* monoclinic Ag2AlF6 [P2_1/c, No. 14], (011)-oriented surface, terminated by F over AgF, F and AgF2: r2SCAN moment within spheres of topmost atoms (Ag) 0.26 μB
* orthorhombic Ti2VAu [Ama2, No. 40]: PBEsol volume 15.2 Å³/atom
* tetragonal Sc4ZrIn5 [P4/mmm, No. 123]: r2SCAN volume 22.2 Å³/atom
* orthorhombic HfSnSe3 [Pnma, No. 62], (103)-oriented surface: r²SCAN+rVV10 surface energy 0.25 J/m2
* monoclinic silver plumbite [C2/c, No. 15], biaxial ε∥ = +1.2%, (010) plane: r2SCAN lowest optical phonon at the zone centre (negative if imaginary) 40.22 cm⁻¹, mean electronic relative permittivity 6.836, long-wavelength refractive index (mean over directions) 2.615
* wurtzite-stannite Cu2HgGeS4, (110)-oriented surface, terminated by HgS over CuS: r2SCAN tensile surface stress averaged over directions -0.4 N/m
* orthorhombic Ag2FeSnSe4 [Pmn2_1, No. 31]: PBEsol+DMFT largest lasting moment of a d shell in the paramagnet 3.840 μB, largest instantaneous moment of a d shell 3.885 μB
* KNaTeO4 [P21/m]: r²SCAN with spin–orbit coupling r2SCAN gap with the coupling 3.44 eV
* hexagonal Sc6AlSb2 [P-62m, No. 189]: r2SCAN reflectance (450 nm) 37 %, reflectance (550 nm) 42 %, reflectance (633 nm) 51 %, reflectance (650 nm) 52 %
* rhombohedral Ga2Al2PAs3 [R3m, No. 160]: LDA formation energy -0.43 eV/atom
* triclinic C22H32MnN12O10 [P-1, No. 2]: r²SCAN+rVV10 computed least direct gap 1.38 eV
* orthorhombic ferroferric oxide [Cmcm, No. 63]: a learned potential, harmonic, on a structure that the potential relaxed and DFT didn't lowest optical phonon at Γ (negative if imaginary) by a learned potential -24 cm⁻¹, highest phonon at Γ without the LO shift by a learned potential 596 cm⁻¹, lowest phonon among the waves that double the cell (negative if imaginary) by a learned potential 32 cm⁻¹, top of the phonon spectrum by a learned potential 612 cm⁻¹; vs experimental value: Fe3O4 (cubic inverse spinel, Fd-3m): highest zone-centre phonon 668 cm⁻¹ (single crystal, Raman spectroscopy)
* cubic Rb2VMnF6 [Fm-3m, No. 225], Ti at the vanadium position, 1 in every 4 substituted: r2SCAN computed widest gap near the Fermi level 1.247 eV, computed gap between filled and empty levels 0.000 eV
* orthorhombic sodium pentasulfide [Pnma, No. 62], CB electrons: r²SCAN with spin–orbit coupling Seebeck coefficient at 600 K (doping 1e+18 per cm³) -736 μV/K, Seebeck coefficient at 600 K (doping 1e+19 per cm³) -538 μV/K, Seebeck coefficient at 600 K (doping 1e+20 per cm³) -341 μV/K, Seebeck coefficient at 600 K (doping 1e+21 per cm³) -150 μV/K
* orthorhombic TlIn3F10 [Pmma, No. 51], CB electrons: r²SCAN with spin–orbit coupling highest power factor over relaxation time (300 K) 6.2 ×10¹⁰ W/(m K² s), highest power factor over relaxation time (600 K) 15 ×10¹⁰ W/(m K² s), highest power factor over relaxation time (900 K) 24 ×10¹⁰ W/(m K² s)
* cubic ScHfIrPd [F-43m, No. 216], neutral Hf-on-Ir antisite defect, 32-atom supercell, elemental reference states: r²SCAN+D3(BJ) formation energy 3.78 eV
* rhombohedral Y2ScAlO6 [R-3, No. 148]: PBEsol mean electron effective mass 0.83 m_e
* hexagonal RbScO2 [P6_3/mmc, No. 194]: r2SCAN rms displacement at 298 K (Rb, c) 0.096 Å, rms displacement at 298 K (Rb, perpendicular to c) 0.086 Å, rms displacement at 298 K (Sc, c) 0.071 Å, rms displacement at 298 K (Sc, perpendicular to c) 0.066 Å, rms displacement at 298 K (O, c) 0.077 Å, rms displacement at 298 K (O, perpendicular to c) 0.075 Å
* NbPdTe5 [Pnma]: r²SCAN+rVV10 states at the Fermi level 0.28 per eV per atom
* monoclinic Nb3InSn [P2_1/m, No. 11]: r2SCAN states at the Fermi level per eV per atom of its element (Nb 4d) 0.67, states at the Fermi level per eV per atom of its element (In 5s) 0.013, states at the Fermi level per eV per atom of its element (In 5p) 0.12, states at the Fermi level per eV per atom of its element (Sn 5s) 0.013, states at the Fermi level per eV per atom of its element (Sn 5p) 0.13
* tetragonal CuBO2 [I-42d, No. 122], Ni at the Cu position: r²SCAN with HSE06 band edges zero phonon line (hole capture at charge 0) 1.55 eV, relaxation energy (hole capture at charge 0) 0.35 eV, classical barrier to nonradiative capture (hole capture at charge 0) 1.03 eV, emission peak if radiative (hole capture at charge 0) 1.20 eV
* NaCd2 [P6/mmm]: PBEsol net magnetic moment 0.00 μB/atom
* Cu10Co4MnSn5S20 [I-4]: r2SCAN electron mass (in the ab plane) 0.66 m_e
* tetragonal NiAgZn6 [P4/mmm, No. 123]: r2SCAN shear modulus 37.3 GPa, Young's modulus 101 GPa, Poisson ratio 0.35, density 8.49 g/cm³, hydrostatic bulk modulus 116 GPa, universal anisotropy index 2.9
* hexagonal ScAuO2 [P6_3/mmc, No. 194]: r²SCAN+D3(BJ)-ATM volume 13.7 Å³/atom
* niobium indium carbide MAX phase: r2SCAN formation energy -0.53 eV/atom
* orthorhombic SrMgGe [Pnma, No. 62]: r²SCAN with spin–orbit coupling (remark: The undoped crystal's own electrons and holes change the coefficient by 10 μV/K or more up to 10¹⁹ per cm³ at 600 K and up to 10²⁰ at 900 K, and the second set's often at heavier doping and lower temperature too. Those values, of which some even have their sign reversed, hang on the gap, and on giving electrons and holes the same relaxation time. r2SCAN usually makes a gap too narrow. HSE06 gives these bands a gap of 0.35 eV) undoped Seebeck coefficient with scattering by density of states (300 K) -232 μV/K, undoped Seebeck coefficient with scattering by density of states (600 K) -87 μV/K, undoped Seebeck coefficient with scattering by density of states (900 K) -14 μV/K
* Ti0.25Sn0.75S2 [Fd-3m], random alloy: r2SCAN formation energy -0.70 eV/atom
* Ni6ZnPb [P-6m2]: v2-sregTM density of states within about 0.2 eV of the Fermi level 0.926 states/eV per atom, spin polarisation near the Fermi level -59.42 %, largest spin moment on one atom 0.269 μB
* hexagonal holmium manganite [P6_3cm, No. 185]: HSEsol bulk modulus 185 GPa
* CsAsF6 [R-3]: r2SCAN electrons per atom (filled shells, F 2p) 5.6, band centre from the valence band top (filled shells, F 2p) -1.52 eV
* cubic La12Co6Au [Im-3, No. 204]: r2SCAN states at Fermi level with spin-orbit coupling 0.88 per eV per atom